DFT results

Q: What does r2SCAN+rVV10 give for YInSeS (R3m)?
A: The K0 is 36 GPa.

Task: estimate the r2SCAN+rVV10 shifted to the HSE06 gap result for ZnMnAl4Se8 (P-4).
Answer: refractive index at 589 nm (E ⊥ c) 2.47 and n (E ∥ c, λ = 589 nm) 2.46

Task: estimate the r2SCAN+rVV10 result for NaCuThSe3 (Cmcm).
Answer: E_hull 2 meV atom⁻¹, E_coh per atom 4.72 eV per atom, D_calc 6.21 g/cm³ and SOC-corrected formation energy -1.434 eV per atom

Q: What does r2SCAN+rVV10 give for amorphous Ge0.38S0.62 (remark: a learned potential made the glass)?
A: The material density is 3.001 g/cm³, the elastic modulus (E) is 22.529 GPa, the average number of nearest neighbors per atom is 2.727, the avg. bond length is 2.255 Å and the formation energy per atom is -0.266 eV per atom.

Q: What does r2SCAN+rVV10 give for Ta5Te2 (tantalum telluride) (I4/mmm)?
A: The computed electronic band gap is 0.00 eV.

Q: What does DFT (r2SCAN) give for Al2CS (P-4m2) (at 300 K)?
A: The intragrain lattice thermal conductivity along a for a grain size of 100 nm is 46 W/m-K, the lattice thermal conductivity along the b axis within a single 100 nm grain is 46 W/m-K and the intragrain lattice thermal conductivity along c for a grain size of 100 nm is 29 W/m-K.

Task: estimate the r2SCAN+rVV10 result for Mg2Te3 (magnesium telluride) (C2/c).
Answer: average volume per atom 28.9 Å^3/atom

In the lab, GeO2 (P42/mnm) shows a band gap of 4.68 eV (rutile, 10 K, optical absorption).
Task: estimate the hybrid DFT (HSE06) result for rutile GeO2 (P42/mnm).
Answer: computed electronic band gap 3.74 eV

Task: estimate the DFT (LDA) result for ScAs3Se6 (R3m).
Answer: average volume per atom 22.0 Å^3/atom

Q: What does HSE06@PBE give for Cs2PtF6 (cesium platinum fluoride) (P-3m1)?
A: The computed smallest direct gap is 4.858 eV.

As measured, Co3Si (phase not stated) has a band gap of 0 eV (metallic, no gap).
Q: What does HSE12s give for Co3Si (Pm-3m) (spins ferromagnetic)?
A: The computed electronic band gap is 0.00 eV.

Q: What does DFT (r2SCAN) give for PdCuZn2 intermetallic (Pmmn)?
A: The real dielectric function ε1(633 nm) is -13 and the imaginary part of the dielectric function at 633 nm is 6.9.

Q: What does r2SCAN with spin–orbit coupling give for Tl3Mn2VF9 (thallium manganese vanadium fluoride) (P-3m1)?
A: The mL(V) with spins along the c direction is -0.019 μB and the mL(V) with spins along the a direction is -0.019 μB.

Task: estimate the BEEF-vdW result for the (001) AgBS2 surface (C2/c) (thickness t = 9.2 Å) (remark: doubtful: it includes the strain energy of another functional's geometry).
Answer: γ_surf 0.28 J m-2

Q: What does r2SCAN with spin–orbit coupling give for holes in Pt3Bi2Se2 (I213) (remark: The undoped crystal's own electrons and holes change the coefficient by 10 μV/K or more up to 10²¹ per cm³ at 300 K, up to 10²¹ at 600 K and up to 10²¹ at 900 K, and the second set's often at heavier doping and lower temperature too. Those values, of which some even have their sign reversed, hang on the overlap, and on giving electrons and holes the same relaxation time. r2SCAN can close a real gap. HSE06 gives these bands no gap)?
A: The 900 K Seebeck coefficient when doped to 1e+18 carriers per cubic centimeter is -13 μV K⁻¹, the 900 K Seebeck coefficient when doped to 1e+19 carriers per cubic centimeter is -13 μV K⁻¹, the 900 K Seebeck coefficient when doped to 1e+20 carriers per cubic centimeter is -14 μV K⁻¹ and the 900 K Seebeck coefficient when doped to 1e+21 carriers per cubic centimeter is -19 μV K⁻¹.

Q: What does DFT (r2SCAN) give for La2YScP4 (P2/m)?
A: The Vzz at the Y nucleus is 0.27 ×10²¹ V/m², the η of the EFG at Y is 0.44, the Vzz at the Sc nucleus is -0.16 ×10²¹ V/m², the η of the EFG at Sc is 0.63, the magnitude of e²qQ/h at the Sc site is 0.844 MHz and the position of the highest-frequency peak in the scandium NQR spectrum is 0.173 MHz.

Q: What does N12 give for CaZnP (calcium zinc phosphide) (C2/m)?
A: The frequency of the lowest Γ-point optical mode (negative values denote imaginary frequencies) is 127.7 cm⁻¹.

Q: What does r2SCAN+U give for Fe2In2O7 (iron indium oxide) (Fd-3m)?
A: The G is 53.0 GPa, the elastic modulus (E) is 146 GPa, the Poisson coefficient is 0.38, the D_calc is 6.33 g/cm³, the bulk modulus is 198 GPa and the Ranganathan–Ostoja-Starzewski anisotropy index is 1.8.

Task: estimate the HSE06 with spin–orbit coupling result for electrons in γ-InSe (R3m).
Answer: 900 K Seebeck coefficient when doped to 1e+18 carriers per cubic centimeter -379 μV K⁻¹, 900 K Seebeck coefficient when doped to 1e+19 carriers per cubic centimeter -194 μV K⁻¹ and 900 K Seebeck coefficient when doped to 1e+20 carriers per cubic centimeter -90 μV K⁻¹

Q: What does DFT (r2SCAN) give for Ag2MnSe3 (C2/c)?
A: The first-neighbor distance r(Mn–Se) is 2.50 Å and the first-neighbor distance r(Ag–Se) is 2.68 Å.

Q: What does r2SCAN+rVV10 give for amorphous Ge0.26Se0.52S0.22 (remark: a learned potential made the glass)?
A: The specific heat capacity in the harmonic approximation at 100 K is 0.230 J/(g K), the specific heat capacity in the harmonic approximation at 150 K is 0.285 J/(g K), the specific heat capacity in the harmonic approximation at 200 K is 0.315 J/(g K), the specific heat capacity in the harmonic approximation at 250 K is 0.333 J/(g K), the specific heat capacity in the harmonic approximation at 300 K is 0.344 J/(g K) and the specific heat capacity in the harmonic approximation at 400 K is 0.355 J/(g K).

Q: What does r2SCAN+rVV10 give for a film of marcasite-type NiSb2(010) on cubic TbHg(110)?
A: The W_sep is 1.93 J m-2, the shortest distance across the interface is 2.98 Å and the contact potential difference Φ(NiSb2) − Φ(TbHg) is 1.19 eV.

Task: estimate the PBEsol+SOC result for VAu intermetallic (P4/nmm).
Answer: net spin moment 0.20 μB per atom

Q: What does HSE06+D3(BJ) give for VZrPt2S8 (P3m1) (at 0.5 GPa)?
A: The net spin moment is 0.09 μB per atom.

Q: What does DFT (r2SCAN) give for Cu3AgNb4O12 (copper silver niobium oxide) (P1) (under 7.5 GPa pressure)?
A: The average volume per atom is 10.9 Å^3/atom.

Q: What does DFT (r2SCAN) give for Zr2TiIr3 intermetallic (Imma)?
A: The Vzz at the Ti nucleus is -1.82 ×10²¹ V/m², the η of the EFG at Ti is 0.54, the magnitude of e²qQ/h at the Ti site is 10.9 MHz and the position of the highest-frequency peak in the titanium NQR spectrum is 2.26 MHz.

Q: What does DFT (r2SCAN) give for K3NiH4Br (P4/nmm)?
A: The formation energy is -0.64 eV per atom.

Task: estimate the r2SCAN+rVV10 result for AlSiSe3 (P-31m).
Answer: E_hull 1 meV atom⁻¹, E_coh per atom 4.06 eV per atom and D_calc 4.25 g/cm³

Task: estimate the r2SCAN+rVV10 with HSE06 band edges result for Pna21 MgSiN2(100) on I41/a SrAu2O4(100).
Answer: valence band lineup (MgSiN2 measured from SrAu2O4) 1.25 eV and conduction band lineup (MgSiN2 measured from SrAu2O4) 3.71 eV

Task: estimate the MS2 result for Sr2CdO3 (strontium cadmium oxide) (I4/mmm).
Answer: computed electronic band gap 1.65 eV

Q: What does DFT (r2SCAN) give for Sc6Ru5Si (scandium ruthenium silicide) (Cmmm)?
A: The Tc (μ* = 0.10) is 0.00 K and the Tc (μ* = 0.16) is 0.00 K.

When GaAsO4 (P3121) is measured, the C11 is 59.32 GPa (single crystal, Brillouin spectroscopy) and the C12 is 21.1 GPa (single crystal, Brillouin spectroscopy).
Task: estimate the LAK result for quartz-type GaAsO4.
Answer: polycrystalline shear modulus G 23.4 GPa, Young's modulus (isotropic average) 58.3 GPa, ν (polycrystalline) 0.249, elastic modulus C11 57.3 GPa, elastic modulus C12 18.6 GPa and elastic modulus C13 27.4 GPa